S₄SnW [Imma]
functional: PBEsol
volume per atom: 22 A^3/atom

hexagonal cesium cadmium bromide
functional: HSEsol
volume per atom: 34 A^3/atom
experimental value: CsCdBr3 (P63mc): volume 34.87 Å³/atom (293 K, diffraction)

Be₉Hf₂Ni₈ [R3̄m]
functional: r²SCAN
volume per atom: 10 A^3/atom

AlNSc₃ [Pm3̄m]
functional: PBEsol
volume per atom: 17 A^3/atom

Br₄H₂S [C2]
functional: rev-vdW-DF2
volume per atom: 28 A^3/atom

2H-silver, at 3 GPa
functional: PBEsol
volume per atom: 16 A^3/atom
experimental value: Ag (P63/mmc) at ambient pressure: volume 17.81 Å³/atom (diffraction)

GeN₂Sr [I4̄2d]
functional: r²SCAN
volume per atom: 14 A^3/atom

BeClF [P2₁2₁2₁]
functional: r²SCAN
volume per atom: 16 A^3/atom

Ba₃BrNaS₃ [R3m]
functional: r²SCAN
volume per atom: 32 A^3/atom

Ru2ZnGe [P4/mmm]
functional: BLYP
volume per atom: 15 A^3/atom

Sr3Rh3C2 [P-62m], no spin
functional: r²SCAN
volume per atom: 20 A^3/atom

H₅MgTa₃ [Cm]
functional: r²SCAN
volume per atom: 10 A^3/atom

KNiO2 [P212121]
functional: r2SCAN+U
volume per atom: 15 A^3/atom

In2AlAs3 [P-3m1]
functional: PET-OMAD-S (machine-learned potential)
volume per atom: 21 A^3/atom

Co₂Ni₄O₁₁U₂ [I4/mmm]
functional: r2SCAN+U
volume per atom: 12 A^3/atom

AsHf₃Sb₂Ti₃ [P6̄2m]
functional: r²SCAN
volume per atom: 19 A^3/atom

vanadium oxydibromide [Imm2]
functional: r2SCAN+U
volume per atom: 22 A^3/atom

Hf₂O₈SiSn [I4̄m2]
functional: MACE-MPA-0 (machine-learned potential)
volume per atom: 12 A^3/atom

As₂MgMo [P6₃/mmc]
functional: r²SCAN
volume per atom: 18 A^3/atom

L12 AuCu₃, at 8 GPa
functional: PET-OMAD-S (machine-learned potential)
volume per atom: 12 A^3/atom
experimental value: AuCu3 (Pm-3m) at ambient pressure: volume 13.08 Å³/atom (diffraction)

H₅Rb₃Zn [I4/mcm]
functional: r²SCAN
volume per atom: 20 A^3/atom

Al₃Ru₂ [I4/mmm]
functional: r²SCAN
volume per atom: 14 A^3/atom

Au₂PdPt [P6̄m2], 4/4 superlattice
functional: PET-OMat-S (machine-learned potential)
volume per atom: 17 A^3/atom

TiNiSi [F-43m]
functional: LDA
volume per atom: 14 A^3/atom
experimental value: TiNiSi (Pnma): volume 13.19 Å³/atom (diffraction)

BaLaO₆RbW [F4̄3m]
functional: r²SCAN
volume per atom: 16 A^3/atom

B₂BaH₂ [P3̄m1]
functional: PBE
volume per atom: 11 A^3/atom

As₂GeTe₄ [I4/mmm]
functional: r²SCAN
volume per atom: 28 A^3/atom

CFeGaMn₂ [P4/mmm]
functional: PBE
volume per atom: 11 A^3/atom

GdYIr3Ga [R3m]
functional: r²SCAN
volume per atom: 18 A^3/atom

Ba₃N₈O₆P₆ [P3̄]
functional: HSE06
volume per atom: 13 A^3/atom
experimental value: volume 13.03 Å³/atom (297 K, diffraction)

CCl₂Ti₂ [R3̄m]
functional: r2SCAN+rVV10
volume per atom: 15 A^3/atom

Nb [Im-3m], at 20 GPa
functional: PBEsol
volume per atom: 16 A^3/atom
experimental value: Nb (Im-3m) at ambient pressure: volume 18.07 Å³/atom (diffraction)